{"formula": "monoclinic Cu(OH)F (copper(II) hydroxyfluoride)", "sg": "P21/c", "case": "at a temperature of 300 K", "xc": "r²SCAN+rVV10", "cubic anharmonic force as a percentage of the harmonic force at classical thermal displacements": 22, "four-phonon share of heat-carrying phonon scattering in per cent": 11, "coherence contribution to lattice thermal conductivity in percent": 4}
{"formula": "melt-quenched amorphous As50Te33Sb17", "xc": "r²SCAN+rVV10", "remark": "a learned potential made the glass; its conductivities tend to be high", "Cahill-Pohl minimum thermal conductivity at 300 K [W/(m·K)]": 0.29, "glass-limit thermal conductivity from Cahill's formula for T ≫ Θ_D [W/(m·K)]": 0.29, "longitudinal wave velocity [km/s]": 2.43, "shear sound velocity [km/s]": 1.32}
{"formula": "orthorhombic PtGeSe", "sg": "Pca21", "case": "P_Se, at the chemical potential limit most favorable to the defect", "xc": "r²SCAN with HSE06 band edges", "defect formation energy with E_F halfway between the VBM and CBM [eV]": 0.58}
{"formula": "double perovskite LiBa2OsO6", "xc": "DFT (r2SCAN)", "proportion of the positive part of the thermal expansion coefficient α at 300 K cancelled by phonons with Grüneisen parameter γ < 0, from the r2SCAN functional [%]": 0.00, "direction-averaged CLTE at 300 K (full QHA with r2SCAN) [×10⁻⁶ K⁻¹]": 23.4}
{"formula": "trigonal Bi4In2S9", "sg": "P-3c1", "case": "V_S, defect at 6f (0.28, 0, 0.25), synthesis conditions under which it forms most readily", "xc": "r²SCAN+rVV10 with HSE06 band edges", "remark": "further charges may be stable", "formation energy E_f of the defect with charge +2 for a Fermi level at the top of the valence band [eV]": -0.84, "formation energy E_f of the defect with charge 0 for a Fermi level at the top of the valence band [eV]": 1.07}
{"formula": "orthorhombic La4Bi3As", "sg": "Cmmm", "xc": "r²SCAN+rVV10", "ε_2^inter(3 eV)": 11, "ε_2^inter(5 eV)": 11}
{"formula": "hexagonal Hf3Ti3CoTe2", "sg": "P-62m", "xc": "DFT (r2SCAN)", "N(E_F) with SOC [per eV per atom]": 0.60}
{"formula": "monoclinic Na2CdGe2Se6", "sg": "Cc", "xc": "RPBE", "remark": "it relaxed far from the starting structure", "ΔH_f [eV atom⁻¹]": -0.6}
{"formula": "orthorhombic Sr2SnSeS3", "sg": "Ama2", "case": "electron carriers", "xc": "HSE06 + SOC", "maximum PF/τ at 300 K [×10¹⁰ W/(m K² s)]": 2.4, "maximum PF/τ at 600 K [×10¹⁰ W/(m K² s)]": 6.1, "maximum PF/τ at 900 K [×10¹⁰ W/(m K² s)]": 8.9}
{"formula": "melt-quenched amorphous Al2O3-SiO2-Y2O3 (molar ratio 32.1:50.7:17.2)", "xc": "r²SCAN+rVV10", "remark": "a learned potential made the glass", "harmonic specific heat at 500 K [J/g·K]": 0.809, "harmonic specific heat at 600 K [J/g·K]": 0.852}
{"formula": "tetragonal Cd4BeS5", "sg": "I-4", "case": "V_Be, at the chemical potential limit most favorable to the defect", "xc": "r²SCAN with HSE06 band edges", "remark": "further charges may be stable", "formation energy E_f of the defect with charge +4 for a Fermi level at the top of the valence band [eV]": 0.98, "formation energy E_f of the defect with charge +3 for a Fermi level at the top of the valence band [eV]": 1.03, "formation energy E_f of the defect with charge +2 for a Fermi level at the top of the valence band [eV]": 1.03, "formation energy E_f of the defect with charge 0 for a Fermi level at the top of the valence band [eV]": 2.51, "formation energy E_f of the defect with charge -1 for a Fermi level at the top of the valence band [eV]": 3.41, "formation energy E_f of the defect with charge -2 for a Fermi level at the top of the valence band [eV]": 4.69}
{"formula": "luzonite-type In0.25Ga0.75P", "case": "Mg_Ga, at the chemical potential limit most favorable to the defect", "xc": "r²SCAN with HSE06 band edges", "defect formation energy with E_F halfway between the VBM and CBM [eV]": 0.27}
{"formula": "monoclinic MnPt5", "sg": "C2/m", "xc": "DFT (r2SCAN)", "volume scaling exponent of the magnetic moment": 0.40, "bulk modulus [GPa]": 236}
{"formula": "ε-Fe2N-type tungsten hemicarbide", "lab value": "W2C (phase not stated): formation enthalpy -26 kJ/mol, or -0.0898 eV/atom (298 K)", "xc": "DFT (r2SCAN)", "ΔH_f [eV atom⁻¹]": 0.0}
{"formula": "orthorhombic KInSe", "sg": "Cmcm", "xc": "DFT-PBEsol", "bulk modulus [GPa]": 29}
{"formula": "CaBePH", "sg": "P3m1", "case": "(0001) surface", "xc": "DFT (r2SCAN)", "remark": "may be polar", "E_surf [J m⁻²]": 1.0}
{"formula": "tetragonal TiAgAl5", "sg": "P4/mmm", "xc": "DFT-PBEsol", "elastic stiffness constant C33 [GPa]": 116.2, "elastic stiffness constant C44 [GPa]": 63.79, "ν_H": 0.281, "longitudinal wave speed c_L in a polycrystal [km/s]": 6.347, "shear sound speed (polycrystalline) [km/s]": 3.503, "Debye temperature from elastic constants [K]": 453.7}
{"formula": "Hf5Al2C3", "sg": "R-3m", "xc": "DFT (r2SCAN)", "mean coefficient of linear thermal expansion at 1000 K [×10⁻⁶ K⁻¹]": 7.8, "mean coefficient of linear thermal expansion at 1300 K [×10⁻⁶ K⁻¹]": 7.9}
{"formula": "monoclinic ordered Mg0.5Hg0.5O", "sg": "C2/c", "xc": "DFT (r2SCAN)", "elastic tensor component C11 [GPa]": 292, "elastic tensor component C12 [GPa]": 59.7, "elastic tensor component C13 [GPa]": 78.0, "elastic tensor component C22 [GPa]": 176, "elastic tensor component C23 [GPa]": 37.3, "elastic tensor component C33 [GPa]": 161}
{"formula": "cubic TaCo2Al", "sg": "Fm-3m", "case": "(001) biaxial strain, ε = -1.5%", "lab value": "unstrained TaCo2Al (Fm-3m): saturation moment per atom 0.375 μB", "xc": "M06-SX", "magnetization M [μ_B/atom]": 0.5}
{"formula": "tetragonal ScAg2Bi", "sg": "P4/mmm", "xc": "DFT (r2SCAN)", "ΔH_f [eV atom⁻¹]": -0.3}
{"formula": "monoclinic C6H2O2F4", "sg": "P21/c", "xc": "r²SCAN+rVV10", "Pugh ratio (K/G)": 2.90, "v_l [km/s]": 3.58, "shear sound velocity [km/s]": 1.74, "average elastic wave velocity v_m [km/s]": 1.96, "Debye characteristic temperature [K]": 269, "minimum phonon thermal conductivity [W/(m·K)]": 0.84}
{"formula": "monoclinic Rb3NpO4", "sg": "P2/c", "xc": "r²SCAN shifted to the HSE06 gap", "threshold energy for direct absorption of 1 per micrometer [eV]": 3.05, "calculated absorption edge offset above E_g [eV]": 0.02, "threshold energy for direct absorption of 10 per micrometer [eV]": 3.54, "coefficient of direct absorption for 589 nm light [per μm]": 0.00, "ideal solar cell efficiency η (thickness L = 0.5 μm, direct absorption) [%]": 3.5}
{"formula": "trigonal WZrS2Se2", "sg": "P3m1", "case": "+1.6% equibiaxial strain in (0001), other strain components zero", "xc": "rVV10", "density of states within about 0.2 eV of the Fermi energy [states/eV per atom]": 0.345, "strain energy [meV per atom]": 6.816, "average of the two in-plane principal stresses (tension taken as positive) [GPa]": 2.982}